First-principles data

rhombohedral nickel oxide Ni$_{2}$O$_{3}$ (#148); r2SCAN+U; calculated least direct gap: 0.73 eV
orthorhombic sodium copper manganese oxide NaCuMn$_{2}$O$_{6}$ (#63); r2SCAN+rVV10 (remark: the magnetic order is undecided); largest atomic moment: 2.50 μB; magnetisation: 0.00 T
L12 ScAl$_{3}$ (#221), external pressure of 5 GPa; PBEsol; resistivity at 300 K: 5.3 μΩ cm
tetragonal scandium indium nitride Sc$_{2}$InN$_{3}$ (#139); PBE0; calculated band gap: 2.29 eV
trigonal manganese beryllium carbide MnBe$_{2}$C$_{2}$ (#164); r2SCAN; largest atomic moment: 2.49 μB; magnetisation: 0.00 T; size of the spin polarisation at Fermi level: 0.0 %; lead of parallel spins over the best other order: -29 meV per magnetic atom
CdB2O4 (I-4); r2SCAN; density: 5.07 g/cm³; energy above competing phases: 52 meV/atom; cohesive energy: 5.75 eV/atom
Li2AgGa3 (I41/amd); r2SCAN; share of sunlight that a flat surface absorbs: 30 %; plasmonic quality −ε1/ε2 at 300 nm: 1.53; reflectance at 300 nm: 73 %; transmittance of daylight through a film 10 nm thick: 16 %; contrast of the reflectance between polarisations at 300 nm: 6 points
tetragonal sodium radium fluoride NaRaF$_{3}$ (#140); r2SCAN+rVV10; energy of formation: -3.64 eV per atom
tetragonal bismuth cadmium sulfide Bi$_{2}$CdS$_{4}$ (#115); the learned potential PET-MAD, at its own relaxed structure and not DFT's; volume in a learned potential, at its own relaxed structure: 27.08 Å³ per atom; formation energy in a learned potential, at its own relaxed structures: -0.412 eV per atom; energy above rivals in a learned potential, at its own relaxed structures: 124 meV per atom
tetragonal samarium vanadium oxide SmVO$_{4}$ (#141); r2SCAN (remark: 4f moments left out); net moment: 0.00 μB per atom
tetragonal intermetallic PtHg$_{2}$ (#123); PBEsol (remark: without LO-TO splitting); top optical phonon: 167 cm⁻¹
monoclinic cesium copper silver phosphide Cs$_{3}$CuAg$_{2}$P$_{2}$ (#12); r2SCAN; volume: 30.8 Å³ per atom
SrCeO3 (P3m1), -4.5% biaxial strain in the (0001) plane; PBE; calculated band gap: 1.95 eV
tetragonal intermetallic Hf$_{2}$Pd (#139), using the Hf$_{2}$Au cell parameters; r2SCAN; resistivity times mean free path, ρλ (in the basal plane): 14.58 10⁻¹⁶ Ω m²; resistivity times mean free path, ρλ (along c): 9.091 10⁻¹⁶ Ω m²
klockmannite CuSe (#194), -1% uniaxial deformation along [0001]; PET-OMAD-S (machine-learned potential); energy relative to the unstrained cell: 0.692 meV/atom; uniaxial stress, positive in tension: -1.204 GPa
Ba3Lu2O5Te (P4/mmm); PBE; density: 7.04 g/cm³; cohesive energy: 5.79 eV/atom
C15 YRh$_{2}$; r2SCAN+SOC; density of states within about 0.2 eV of the Fermi level: 0.544 states/eV per atom
vulcanite (CuTe), sheet, thickness of 2 layers; PBE+D3(BJ); density of states within about 0.2 eV of the Fermi level: 0.341 states/eV per atom
hafnium zirconium selenide HfZrSe$_{6}$, sheet; PBEsol; energy of formation: -1.05 eV per atom
Tl3NbS4 (I-43m); r2SCAN; volume: 28.9 Å³ per atom
Zr$_{2}$CS MAX phase; PBEsol; resistivity at 300 K: 13.1 μΩ cm [experiment: resistivity = 176 μΩ cm (211 MAX phase, hexagonal, ceramic, 99.2% dense, 293.15 K, four-probe)]
MnWO3F3 (P1, #1); PET-OMat, quasi-harmonic to first order (on a structure that the potential relaxed and DFT didn't); mean linear thermal expansion at 300 K by a learned potential: 14.7 10⁻⁶/K; mean linear thermal expansion from 300 to 1000 K by a learned potential: 16.0 10⁻⁶/K; mean Grüneisen parameter at 300 K by a learned potential: 0.57
trigonal Ba$_{2}$SiO$_{4}$ (#164); HSE06; calculated least direct gap: 5.52 eV
tetragonal intermetallic CuRu$_{3}$ (#123), using the CuAl$_{3}$ cell parameters; PBE; calculated band gap: 0.00 eV